Cu5Te2 [R-3m, No. 166] by rev-vdW-DF2 → formation enthalpy -0.01 eV/atom
FeCo2Ge6 [P-3m1] by DFT (r2SCAN) → total magnetic moment per atom 0.00 Bohr magnetons per atom
KInS2 [I-42d, No. 122] by DFT-PBE → crystal density 2.98 g cm⁻³, energy above the lowest-energy combination of other phases 26 meV per atom, cohesion energy 3.26 eV/atom
bismuth sulfochloride [Pmmn, No. 59] by HSE06+D3 → calculated energy band gap 2.17 eV [measured: BiSCl (SbSI type, Pnma): band gap 1.89 eV]
RbAgF3 [Pm-3m] by DFT (r2SCAN) → calculated energy band gap 0.00 eV
LiCoAl2 [P4/mmm, No. 123] by DFT-PBE → formation enthalpy -0.36 eV/atom
IrNbO2Cl4 [C2/m] by r²SCAN+rVV10 → minimum optical vibrational frequency -131 cm-1, highest optical phonon frequency for q → 0 including the nonanalytic term 937 cm-1
PaBeGe [P63/mmc] by DFT (r2SCAN) → crystal density 9.69 g cm⁻³, energy above the lowest-energy combination of other phases -75 meV per atom, cohesion energy 5.15 eV/atom, DOS(E_F) 0.73 per eV per atom
double perovskite Ba2ScNbO6 [Fm-3m, No. 225], La_Sc defect, 1 out of 4 by DFT (r2SCAN) → a 8.359 Å, average distance from the dopant site to its 6 nearest neighbors 2.297 Å, atomic volume change ΔΩ/Ω_0 4.236 %
Na2HI [P4/mmm, No. 123] by DFT-PBEsol → crystal density 2.672 g cm⁻³, mean distance to the closest neighbouring atom 2.984 Å, average distance from I to its 6 nearest neighbors 3.001 Å, average distance from H to its 6 nearest neighbors 3.001 Å
Nb2C [P-3m1] by r²SCAN+rVV10 → crystal density 7.80 g cm⁻³, energy above the lowest-energy combination of other phases 11 meV per atom, cohesion energy 7.68 eV/atom, DOS(E_F) 0.28 per eV per atom [measured: density 7.85 g/cm³ (Mo2C type, x-ray); Nb2C (hexagonal, P63/mmc): cohesive energy 8.1 eV per atom (atomization energy from thermochemical data at 298 K)]
RbAg3Se2 [C2/m] by DFT-PBE → formation enthalpy -0.43 eV/atom
Ga2AlN3 [Imm2, No. 44] by DFT-PBEsol → min. optical phonon freq. at Γ (imag. as negative) 174.9 cm-1, directionally averaged lattice thermal conductivity κ_L at 300 K 116.8 W/mK, mean κ_lat of the monoisotopic crystal at T = 300 K 125.9 W/mK
HfGe2SiO8 [Pmmm, No. 47] by MACE-MPA-0 (machine-learned potential) → formation enthalpy -2.39 eV/atom
KF [Fm-3m] by DFT-PBEsol → Poisson's ratio (Hill) 0.273, isotropic aggregate V_P 4.758 km s⁻¹, transverse sound velocity v_t of the polycrystalline aggregate 2.660 km s⁻¹, Θ_D (elastic) 333.3 K [measured: Poisson's ratio 0.28, longitudinal speed of sound 4.641 km/s (298 K), transverse speed of sound 2.548 km/s (NaCl structure, polycrystal, derived from elastic constants and density, VRH average), Debye temperature 336 K (calorimetric, low-temperature limit)]
CsFeO2 [I-42d] by PBEsol, harmonic → lowest Γ-point optical phonon frequency (PBEsol, negative if imaginary) 47 cm-1, highest zone-centre vibrational frequency in PBEsol neglecting LO–TO splitting 710 cm-1, min ω_ph(q) over cell-doubling q (PBEsol, < 0 if imaginary) -29 cm-1, most negative phonon frequency (PBEsol, 0 if no imaginary modes) -29 cm-1, maximum phonon frequency (PBEsol) 713 cm-1
C15 yttrium dialuminide by optB88-vdW → formation enthalpy -0.58 eV/atom [measured: formation enthalpy -160.4 kJ/mol, or -0.5542 eV/atom (Calvet calorimetry)]
antifluorite lithium selenide by DFT-PBEsol → min. optical phonon freq. at Γ (imag. as negative) 288.1 cm-1, directionally averaged lattice thermal conductivity κ_L at 300 K 11.10 W/mK, mean κ_lat of the monoisotopic crystal at T = 300 K 12.14 W/mK
cubic perovskite barium cerate by hybrid DFT (HSE06) → calculated lowest direct bandgap 4.49 eV [measured: BaCeO3 (Pnma): optical gap 3.1 eV (powder, onset of absorption edge, air-annealed, optical transmission)]
CsKPtP2 [Pc] by DFT (r2SCAN) → crystal density 3.84 g cm⁻³, energy above the lowest-energy combination of other phases 119 meV per atom, cohesion energy 3.37 eV/atom, DOS(E_F) 0.57 per eV per atom
hcp magnesium by CHGNet 0.3.0 (machine-learned potential) → volume 22.8 Å³/atom [measured: volume 23.79 Å³/atom (diffraction)]
SmCoC2 [Amm2, No. 38] by DFT (r2SCAN) (remark: 4f moments left out) → total magnetic moment per atom 0.00 Bohr magnetons per atom
GaBPSb [P3m1, No. 156] by MACE-MPA-0+D3(BJ) (machine-learned potential) → formation enthalpy 0.00 eV/atom
ordered Cs0.4K0.6ZnAs [Cm, No. 8] by hybrid DFT (HSE06) → calculated energy band gap 1.12 eV